{"compound": "tetragonal CuGaAl₄Se₈", "space_group": "#81", "method": "DFT (r2SCAN)", "cell volume per atom [A^3/atom]": 24}
{"compound": "orthorhombic RbSO₃F", "space_group": "#62", "method": "DFT (r2SCAN)", "cell volume per atom [A^3/atom]": 17}
{"compound": "half-Heusler MgNiSb", "space_group": "#216", "method": "r2SCAN+rVV10", "cell volume per atom [A^3/atom]": 18}
{"compound": "triclinic Ga₂Si₃O₈", "space_group": "#2", "system": "ISPIN = 1", "method": "DFT (r2SCAN)", "cell volume per atom [A^3/atom]": 14}
{"compound": "hexagonal YNiAs", "space_group": "#194", "method": "PET-OMat-S (machine-learned potential)", "cell volume per atom [A^3/atom]": 18}
{"compound": "tetragonal TaRhCoZn", "space_group": "#119", "method": "MACE-MPA-0 (machine-learned potential)", "cell volume per atom [A^3/atom]": 14}
{"compound": "Au4Cd2Sn3BiSb2", "space_group": "I-42m", "method": "DFT-LDA", "cell volume per atom [A^3/atom]": 24}
{"compound": "cubic In₃Ga", "space_group": "#221", "method": "r2SCAN+D3(BJ)-ATM", "cell volume per atom [A^3/atom]": 24}
{"compound": "orthorhombic PrCo₈P₅", "space_group": "#59", "method": "DFT (r2SCAN)", "cell volume per atom [A^3/atom]": 12}
{"compound": "rhombohedral Cd₃Ga₂Se₆", "space_group": "#146", "method": "DFT (r2SCAN)", "cell volume per atom [A^3/atom]": 28}
{"compound": "orthorhombic PaGeSe₃", "space_group": "#26", "method": "r2SCAN+rVV10", "cell volume per atom [A^3/atom]": 29}
{"compound": "SrCa2GeN", "space_group": "P4/mmm", "method": "DFT (r2SCAN)", "cell volume per atom [A^3/atom]": 24}
{"compound": "C", "space_group": "Fd-3m", "system": "-1% uniaxial strain along [110]", "experimental value": "unstrained C (Fd-3m): volume 5.67 Å³/atom (293 K, diffraction)", "method": "AIREBO (force field)", "cell volume per atom [A^3/atom]": 6}
{"compound": "orthorhombic SrPdSn₂", "space_group": "#62", "method": "PET-OMAD-S (machine-learned potential)", "cell volume per atom [A^3/atom]": 24}
{"compound": "C15 HfCo2", "space_group": "Fd-3m", "experimental value": "volume 13.68 Å³/atom (diffraction)", "method": "vdW-DF2", "cell volume per atom [A^3/atom]": 14}
{"compound": "monoclinic YScPd₂Bi₂", "space_group": "#6", "method": "DFT (r2SCAN)", "cell volume per atom [A^3/atom]": 24}
{"compound": "rhombohedral KCu₄Sb₂", "space_group": "#166", "method": "r2SCAN+rVV10", "cell volume per atom [A^3/atom]": 20}
{"compound": "trigonal Cd₂ZnS₂Se", "space_group": "#156", "system": "under 6 GPa", "method": "PET-MAD-S 1.6 (machine-learned potential)", "cell volume per atom [A^3/atom]": 22}
{"compound": "Fe3PtO", "space_group": "Pm-3m", "method": "DFT (r2SCAN)", "cell volume per atom [A^3/atom]": 12}
{"compound": "RbGeH", "space_group": "P21/m", "method": "r2SCAN+rVV10", "cell volume per atom [A^3/atom]": 25}
{"compound": "MoPt2-type VNi₂", "experimental value": "volume 11.57 Å³/atom (diffraction)", "method": "hybrid DFT (HSE06)", "cell volume per atom [A^3/atom]": 11}
{"compound": "wurtzite BeS", "method": "hybrid DFT (HSE06)", "cell volume per atom [A^3/atom]": 14}
{"compound": "Sc5Sb4S", "space_group": "Immm", "system": "-0.8% uniaxial strain along [010]", "method": "DFT (PBEsol)", "cell volume per atom [A^3/atom]": 23}
{"compound": "monoclinic AgCu₂SnF₈", "space_group": "#12", "method": "r2SCAN+U", "cell volume per atom [A^3/atom]": 14}